First-principles data

PBEsol+DMFT gives PdBaAs2 (Cmcm) a Sommerfeld constant of 2.512 mJ/(mol K²).

PBEsol+DMFT predicts that CoSc2Mg2 (I4/mmm) has a Sommerfeld constant of 14.175 mJ/(mol K²).

PBEsol+DMFT predicts that Al4NiCuRh6 (I4/mmm) has a Sommerfeld constant of 30.35 mJ/(mol K²).

r²SCAN+rVV10 gives Zn2LaCa2Si2 (R-3m) an energy above the convex hull of 53 meV/atom, a cohesive energy of 3.63 eV atom⁻¹, a D(EF) of 0.53 per eV per atom, a band-structure Sommerfeld coefficient γ_band of 8.68 mJ/(mol K²) and a calculated density of 3.79 g/cm³.

r²SCAN predicts that SnNiCu2 (P4/mmm) has an energy above the convex hull of 107 meV/atom, a cohesive energy of 3.93 eV atom⁻¹, a D(EF) of 0.40 per eV per atom, a band-structure Sommerfeld coefficient γ_band of 3.80 mJ/(mol K²), a calculated density of 9.41 g/cm³ and an E_form (SOC) of 0.000 eV atom⁻¹. Measurements on SnNiCu2 (alloy, Fm-3m) find a formation enthalpy of -56.39 kJ/mol (298 K, tin solution drop calorimetry).

r²SCAN+rVV10 predicts that Bi2Eu2Sr2O (I4/mmm) has an energy above the convex hull of 0.0 meV/atom, a cohesive energy of 4.13 eV atom⁻¹, a D(EF) of 0.07 per eV per atom, a band-structure Sommerfeld coefficient γ_band of 1.05 mJ/(mol K²), a calculated density of 7.21 g/cm³ and an E_form (SOC) of -1.735 eV atom⁻¹.

r²SCAN gives ZnPtSr2 (Amm2) an energy above the convex hull of 6 meV/atom, a cohesive energy of 3.32 eV atom⁻¹, a D(EF) of 0.51 per eV per atom, a band-structure Sommerfeld coefficient γ_band of 4.84 mJ/(mol K²), a calculated density of 6.33 g/cm³ and an E_form (SOC) of -0.607 eV atom⁻¹.

r²SCAN gives Au2Ti8C3N3 (P-3m1) an energy above the convex hull of 46 meV/atom, a cohesive energy of 6.33 eV atom⁻¹, a D(EF) of 0.22 per eV per atom, a band-structure Sommerfeld coefficient γ_band of 8.2 mJ/(mol K²), a calculated density of 7.59 g/cm³ and an E_form (SOC) of -1.243 eV atom⁻¹.